Computed values

[r2SCAN] hexagonal InSc2 [No. 194]: average volume per atom = 23 Å3/atom
[PBEsol] orthorhombic Ba2Bi2Cd [No. 72]: average volume per atom = 38 Å3/atom
[r2SCAN+rVV10] orthorhombic IrLaSe3 [No. 62]: average volume per atom = 22 Å3/atom
[r2SCAN+rVV10] rhombohedral ordered Mg0.8Zn0.2Cl2 [No. 166]: average volume per atom = 22 Å3/atom
[PBE] LiPdBeAl [F-43m]: average volume per atom = 13 Å3/atom
[PBE] tetragonal Mg2PtZr6 [No. 139]: average volume per atom = 22 Å3/atom
[r2SCAN] monoclinic ordered Na0.5Li0.5VO3 [No. 15]: average volume per atom = 12 Å3/atom; vs lab value: volume = 13.27 Å³/atom (diffraction)
[GFN1-xTB (tight binding)] BP [P63/mmc] (remark: doubtful: it relaxed to a cell whose proportions differ from the given one's by over 8%): average volume per atom = 11 Å3/atom; vs lab value: BP (F-43m): volume = 11.68 Å³/atom (diffraction)
[PBE] rhombohedral Cs2Sn4Sr [No. 160]: average volume per atom = 42 Å3/atom
[r2SCAN+rVV10] wurtzite InP [P63mc]: average volume per atom = 25 Å3/atom; vs lab value: InP (F-43m): volume = 25.27 Å³/atom (diffraction)
[r2SCAN+rVV10] trigonal Cl2SeSn2 [No. 164]: average volume per atom = 28 Å3/atom
[r2SCAN+D4] rhombohedral P4O9 (tetraphosphorus nonaoxide) [No. 148]: average volume per atom = 13 Å3/atom
[PBEsol] orthorhombic AgBi2O6Sr [No. 65]: average volume per atom = 16 Å3/atom
[r2SCAN] hexagonal NaO2Ta [No. 194]: average volume per atom = 11 Å3/atom
[PBE] rock-salt BaS [Fm-3m], +1% biaxial strain in the (001) plane: average volume per atom = 35 Å3/atom; vs lab value: unstrained BaS (Fm-3m): volume = 32.58 Å³/atom (diffraction)
[r2SCAN] tetragonal ordered Na0.25Li0.75H [No. 123]: average volume per atom = 10 Å3/atom
[r2SCAN] trigonal Al2Ge2Y [No. 164]: average volume per atom = 21 Å3/atom; vs lab value: volume = 20.52 Å³/atom (diffraction)
[LAK] VWCP [R3m]: average volume per atom = 12 Å3/atom
[PBE] cubic Ti (titanium) [No. 225]: average volume per atom = 17 Å3/atom; vs lab value: Ti (P63/mmc): volume = 17.66 Å³/atom (diffraction)
[PBE] hexagonal MoN2V [No. 187]: average volume per atom = 9 Å3/atom
[r2SCAN] hexagonal Nb3Te4 [No. 176]: average volume per atom = 26 Å3/atom; vs lab value: volume = 25.69 Å³/atom (diffraction)
[r2SCAN] antifluorite dipotassium monoxide: average volume per atom = 21 Å3/atom; vs lab value: volume = 22.22 Å³/atom (diffraction)
[LAK] sudburyite (PdSb) [P63/mmc]: average volume per atom = 22 Å3/atom; vs lab value: volume = 20.10 Å³/atom (diffraction)
[r2SCAN] tetragonal Nb4NiSi [No. 124]: average volume per atom = 16 Å3/atom